First-principles data

crystal, symmetry, experiment, method, formation energy per atom [eV per atom]
CeCoGe2, No. 63, -, DFT (r2SCAN), -0.63
Cs2CoGaO4, C2, -, r²SCAN+U, -1.71
AgCdInI6, No. 5, -, DFT (PBE), -0.48
NaLa2NiO6, No. 148, -, r²SCAN+U, -2.38
LuZr2O5F, P3m1, -, r²SCANh, -3.84
Be4IBrF6, No. 5, -, DFT (r2SCAN), -2.82
ZnTe, No. 15, ZnTe (F-43m): formation enthalpy -119.2 kJ/mol (experimental value from handbooks), DFT (PBE), -0.28
Co2ZrSi2, I4/mmm, -, DFT (PBEsol), -0.89
Sr2PI, No. 166, -, PET-OMat-S+D3(BJ) (machine-learned potential), -1.59
malayaite (CaSnSiO5), -, -, hybrid DFT (HSE06), -2.59
Fr2CsScBr6, Fm-3m, -, r²SCAN+rVV10, -1.99
Na5Ti2Cl12, No. 147, -, r²SCAN+rVV10, -2.01
Ac2O2Te, No. 164, -, r²SCAN+rVV10, -3.20
TiMoAl, No. 194, -, DFT (r2SCAN), -0.30
Ba2TiNbS6, No. 164, -, r²SCAN+rVV10, -1.89
NaMn2AsTe, No. 10, -, r²SCAN+rVV10, -0.63